DFT results

Q: What does harmonic phonons (r2SCAN+U, with PBE+U's Born charges) give for cubic RbNiF3 in Pm-3m (element: Ni)?
A: The zero-point energy by r2SCAN+U is 42.4 meV per atom, the vibrational entropy at 298 K by r2SCAN+U is 134.5 J/(mol K), the harmonic heat capacity at 298 K by r2SCAN+U is 111.0 J/(mol K), the mean frequency of Ni's vibrations by r2SCAN+U is 225 cm⁻¹ and the root-mean-square displacement of Ni along one axis at 298 K by r2SCAN+U is 0.07 Å.

Task: estimate the PBEsol result for trigonal Ga₂AlP₂Sb in P3m1.
Answer: entropy at 298.15 K 175.02 J/(mol K)

Task: estimate the r2SCAN, quasi-harmonic to first order, at constant pressure result for tetragonal BaIrSbF in P4/mmm.
Answer: heat capacity at constant pressure at 300 K by r2SCAN 97.6 J/(mol K)

Task: estimate the PET-OMAD-S (machine-learned potential) result for rhombohedral intermetallic CuAl in R3̄m.
Answer: lowest optical phonon at the zone centre (negative if imaginary) 76.69 cm⁻¹, mean linear thermal expansion coefficient at 300 K 16.32 10⁻⁶/K, mean Grüneisen parameter at 300 K 1.855, heat capacity at constant pressure at 300 K 47.22 J/(mol K) and entropy at 298.15 K 60.60 J/(mol K)
When CuAl (body-centred orthorhombic) is measured, the linear thermal expansion coefficient is 11.9 10⁻⁶/K. When CuAl (C2/m) is measured, the heat capacity is 48.2 J/(mol K) (298 K).

Q: What does PBEsol give for InAl3As4 in R3m?
A: The lowest optical phonon at the zone centre (negative if imaginary) is 41.25 cm⁻¹, the mean linear thermal expansion coefficient at 300 K is 4.416 10⁻⁶/K, the mean Grüneisen parameter at 300 K is 0.576, the heat capacity at constant pressure at 300 K is 181.04 J/(mol K) and the entropy at 298.15 K is 242.64 J/(mol K).

Q: What does PET-MAD, harmonic, at constant volume, on a structure that the potential relaxed and DFT didn't give for tetragonal LiWH₄ (lithium tungsten hydride) in I4₁/amd (element: H)?
A: The harmonic heat capacity at 298 K by a learned potential is 57.0 J/(mol K).

Task: estimate the PBE result for cubic zinc monoxide (ZnO) in F4̄3m.
Answer: mean linear thermal expansion coefficient at 300 K 4.631 10⁻⁶/K, mean Grüneisen parameter at 300 K 0.656, heat capacity at constant pressure at 300 K 40.98 J/(mol K) and entropy at 298.15 K 46.22 J/(mol K)
Experimentally, ZnO (wurtzite, P63mc) has a Grüneisen parameter of 0.806 (single crystal, 293 K, ultrasonic pulse). Experimentally, ZnO (zincite, P63mc) has a linear thermal expansion coefficient of 4 10⁻⁶/K, a heat capacity of 40.25 J/(mol K) (298 K) and a standard entropy of 43.64 J/(mol K) (298 K).

Task: estimate the PET-OMAD-S (machine-learned potential) result for hexagonal tantalum diboride (TaB2).
Answer: lowest optical phonon at the zone centre (negative if imaginary) 388.7 cm⁻¹, mean linear thermal expansion coefficient at 300 K 7.555 10⁻⁶/K, thermal expansion coefficient across the c axis at 300 K -3.173 10⁻⁶/K, thermal expansion coefficient along the c axis at 300 K 29.01 10⁻⁶/K, mean Grüneisen parameter at 300 K 1.965 and heat capacity at constant pressure at 300 K 50.91 J/(mol K)
When TaB2 (P6/mmm) is measured, the linear thermal expansion coefficient is 8.46 10⁻⁶/K (hexagonal), the linear thermal expansion coefficient is 5.85 10⁻⁶/K (polycrystal, in the basal plane, 298 to 1023 K, high-temperature X-ray diffraction), the linear thermal expansion coefficient is 7.14 10⁻⁶/K (polycrystal, along c, 298 to 1023 K, high-temperature X-ray diffraction) and the heat capacity is 48.12 J/(mol K) (298.15 K).

Q: What does self-consistent phonons (a learned potential corrected by PBEsol, on DFT's structure as the potential relaxed it when warm) give for rhombohedral LiLaPo₂ in R3̄m (temperature: 300)?
A: The vibrational entropy at 300 K by SCPH in a potential corrected to PBEsol is 189.2 J/(mol K) and the temperature from which it is stable by SCPH in a potential corrected to PBEsol is 0.0 K.

Task: estimate the harmonic phonons (r2SCAN+U, with PBEsol+U's Born charges) result for A-type dicerium trioxide (Ce2O3).
Answer: ratio of the lowest phonon gap's upper edge to its lower (1 if there is no gap) by r2SCAN+U 1, zero-point energy by r2SCAN+U 47.0 meV per atom, vibrational entropy at 298 K by r2SCAN+U 132.0 J/(mol K) and harmonic heat capacity at 298 K by r2SCAN+U 107.5 J/(mol K)
In the lab, Ce2O3 (P-3m1) shows a standard entropy of 150.6 J/(mol K) (298 K) and a heat capacity of 115 J/(mol K) (298 K).

Task: estimate the PET-OMat, harmonic, at constant volume, on a structure that the potential relaxed and DFT didn't result for monoclinic BaFeSi₂O₆ in C2/c (element: Fe).
Answer: harmonic heat capacity at 298 K by a learned potential 177 J/(mol K)

Task: estimate the PBEsol result for hexagonal NaSnP (sodium tin phosphide) in P6₃mc.
Answer: lowest optical phonon at the zone centre (negative if imaginary) 36.95 cm⁻¹, mean linear thermal expansion coefficient at 300 K 17.66 10⁻⁶/K, thermal expansion coefficient across the c axis at 300 K 12.65 10⁻⁶/K, thermal expansion coefficient along the c axis at 300 K 27.67 10⁻⁶/K, mean Grüneisen parameter at 300 K 1.084 and heat capacity at constant pressure at 300 K 71.52 J/(mol K)

Q: What does a learned potential, harmonic, on a structure that the potential relaxed and DFT didn't give for orthorhombic ordered KBr₀.₅Cl₀.₅ in Cmc2₁?
A: The ratio of the lowest phonon gap's upper edge to its lower (1 if there is no gap) by a learned potential is 1, the zero-point energy by a learned potential is 20.1 meV per atom and the vibrational entropy at 298 K by a learned potential is 86.8 J/(mol K).

Task: estimate the PBEsol, quasi-harmonic to first order, at constant pressure result for ThP2 in Pnma.
Answer: heat capacity at constant pressure at 300 K by PBEsol 69.9 J/(mol K)

Task: estimate the PBEsol, harmonic result for tetragonal CaCo₂Si₂ (calcium cobalt silicide) in I4/mmm.
Answer: ratio of the lowest phonon gap's upper edge to its lower (1 if there is no gap) by PBEsol 1.38, zero-point energy by PBEsol 49.5 meV per atom, vibrational entropy at 298 K by PBEsol 112.5 J/(mol K) and harmonic heat capacity at 298 K by PBEsol 107.5 J/(mol K)

Task: estimate the PET-OMAD-S (machine-learned potential) result for B1 zirconium(III) nitride (ZrN).
Answer: mean linear thermal expansion coefficient at 300 K 6.854 10⁻⁶/K, mean Grüneisen parameter at 300 K 1.790, heat capacity at constant pressure at 300 K 39.54 J/(mol K) and entropy at 298.15 K 38.02 J/(mol K)
Experiment gives it a linear thermal expansion coefficient of 7.24 10⁻⁶/K (293 to 1373 K, 4.4% porosity), a heat capacity of 40.4 J/(mol K) (298 K) and a standard entropy of 39 J/(mol K) (cubic).

Task: estimate the harmonic phonons (r2SCAN, with PBEsol+U's Born charges) result for triclinic Li₇NiMo₂O₁₀ (lithium nickel molybdenum oxide) in P1̄.
Answer: ratio of the lowest phonon gap's upper edge to its lower (1 if there is no gap) by r2SCAN 1, zero-point energy by r2SCAN 70.6 meV per atom, vibrational entropy at 298 K by r2SCAN 324 J/(mol K) and harmonic heat capacity at 298 K by r2SCAN 374 J/(mol K)

Q: What does a learned potential, harmonic, at constant volume, on a structure that the potential relaxed and DFT didn't give for orthorhombic ordered Mg₀.₇₅Zn₀.₂₅S in Pmn2₁?
A: The harmonic heat capacity at 298 K by a learned potential is 43.8 J/(mol K).

Q: What does r2SCAN+rVV10, quasi-harmonic to first order, at constant pressure, with the electrons' part, if any give for AcTeBr in P4/nmm?
A: The heat capacity at constant pressure at 300 K by r2SCAN is 75.0 J/(mol K).

Task: estimate the PBEsol result for rock-salt scandium monoantimonide (ScSb) (pressurized to 3 GPa).
Answer: mean linear thermal expansion coefficient at 300 K 9.256 10⁻⁶/K, mean Grüneisen parameter at 300 K 1.395, heat capacity at constant pressure at 300 K 47.90 J/(mol K) and entropy at 298.15 K 68.64 J/(mol K)

Task: estimate the PET-OMAD-S (machine-learned potential) result for rhombohedral NaYSe₂ (sodium yttrium selenide) in R3̄m.
Answer: entropy at 298.15 K 151.32 J/(mol K)

Q: What does PBEsol give for monoclinic BaSrCd₄As₄ (barium strontium cadmium arsenide) in C2/m?
A: The mean linear thermal expansion coefficient at 300 K is 14.27 10⁻⁶/K, the mean Grüneisen parameter at 300 K is 1.440, the heat capacity at constant pressure at 300 K is 246.8 J/(mol K) and the entropy at 298.15 K is 426.3 J/(mol K).

Task: estimate the PET-OMAD-S (machine-learned potential) result for gamma-molybdenum monocarbide (MoC).
Answer: lowest optical phonon at the zone centre (negative if imaginary) 577.9 cm⁻¹, mean linear thermal expansion coefficient at 300 K 4.521 10⁻⁶/K, thermal expansion coefficient across the c axis at 300 K 4.256 10⁻⁶/K, thermal expansion coefficient along the c axis at 300 K 5.051 10⁻⁶/K, mean Grüneisen parameter at 300 K 1.497 and heat capacity at constant pressure at 300 K 35.76 J/(mol K)
As measured, MoC (hexagonal) has a linear thermal expansion coefficient of 5.76 10⁻⁶/K. As measured, MoC (phase not stated) has a linear thermal expansion coefficient of 5.95 10⁻⁶/K (273 to 1073 K) and a heat capacity of 30.9 J/(mol K) (298.15 K).

Task: estimate the PET-OMAD, quasi-harmonic to first order, at constant pressure, on a structure that the potential relaxed and DFT didn't result for hexagonal intermetallic CaAuCd in P6̄2m.
Answer: heat capacity at constant pressure at 300 K by a learned potential 75.3 J/(mol K)

Q: What does PET-OMAD-S (machine-learned potential) give for tetragonal TiSnS₄ (titanium tin sulfide) in I4̄?
A: The lowest optical phonon at the zone centre (negative if imaginary) is 75.23 cm⁻¹, the mean linear thermal expansion coefficient at 300 K is 25.39 10⁻⁶/K, the mean Grüneisen parameter at 300 K is 0.578, the heat capacity at constant pressure at 300 K is 135.60 J/(mol K) and the entropy at 298.15 K is 201.96 J/(mol K).

Task: estimate the PBEsol, harmonic result for tetragonal CsOH·2H₂O in P4mm.
Answer: ratio of the lowest phonon gap's upper edge to its lower (1 if there is no gap) by PBEsol 1.2, zero-point energy by PBEsol 187.9 meV per atom, vibrational entropy at 298 K by PBEsol 161.1 J/(mol K) and harmonic heat capacity at 298 K by PBEsol 117.9 J/(mol K)

Q: What does PET-OMAD-S (machine-learned potential) give for cubic RbKMg₂F₆ (rubidium potassium magnesium fluoride) in Fm3̄m?
A: The mean linear thermal expansion coefficient at 300 K is 19.02 10⁻⁶/K, the mean Grüneisen parameter at 300 K is 1.497, the heat capacity at constant pressure at 300 K is 223.5 J/(mol K) and the entropy at 298.15 K is 254.2 J/(mol K).

Task: estimate the r2SCAN, harmonic result for hexagonal Cs₃AgO (cesium silver oxide) in P6₃/mmc (element: Ag).
Answer: ratio of the lowest phonon gap's upper edge to its lower (1 if there is no gap) by r2SCAN 1.37, zero-point energy by r2SCAN 15.5 meV per atom, vibrational entropy at 298 K by r2SCAN 280.5 J/(mol K), mean frequency of Ag's vibrations by r2SCAN 34 cm⁻¹, mean force constant of Ag by r2SCAN 8 N/m and root-mean-square displacement of Ag along one axis at 0 K by r2SCAN 0.0703 Å

Task: estimate the PET-OMAD-S (machine-learned potential) result for half-Heusler LuNiSb.
Answer: lowest optical phonon at the zone centre (negative if imaginary) 155.9 cm⁻¹, mean linear thermal expansion coefficient at 300 K 11.26 10⁻⁶/K, mean Grüneisen parameter at 300 K 1.743, heat capacity at constant pressure at 300 K 73.17 J/(mol K) and entropy at 298.15 K 112.35 J/(mol K)

Q: What does PBEsol give for B2 cobalt monoaluminide (CoAl)?
A: The mean linear thermal expansion coefficient at 300 K is 9.155 10⁻⁶/K, the mean Grüneisen parameter at 300 K is 1.667, the heat capacity at constant pressure at 300 K is 43.92 J/(mol K) and the entropy at 298.15 K is 42.26 J/(mol K).
Experimentally, it has a standard entropy of 54.4 J/(mol K) (cubic, 298 K).

Task: estimate the PET-OMAD-S (machine-learned potential) result for wurtzite boron nitride (BN) (pressurized to 16 GPa).
Answer: entropy at 298.15 K 6.846 J/(mol K)
In experiments on BN (phase not stated) at ambient pressure, the standard entropy is 14.81 J/(mol K) (298.15 K).

Q: What does PET-OMAD-S (machine-learned potential) give for anti-CdI2-type disilver monofluoride (Ag2F)?
A: The lowest optical phonon at the zone centre (negative if imaginary) is 81.38 cm⁻¹, the mean linear thermal expansion coefficient at 300 K is 21.02 10⁻⁶/K, the thermal expansion coefficient across the c axis at 300 K is 26.79 10⁻⁶/K, the thermal expansion coefficient along the c axis at 300 K is 9.486 10⁻⁶/K, the mean Grüneisen parameter at 300 K is 2.224 and the heat capacity at constant pressure at 300 K is 74.76 J/(mol K).
Experiment gives it a linear thermal expansion coefficient of 23 10⁻⁶/K (295 K, neutron powder diffraction) and a linear thermal expansion coefficient of 28 10⁻⁶/K (in the basal plane, 295 K, neutron powder diffraction).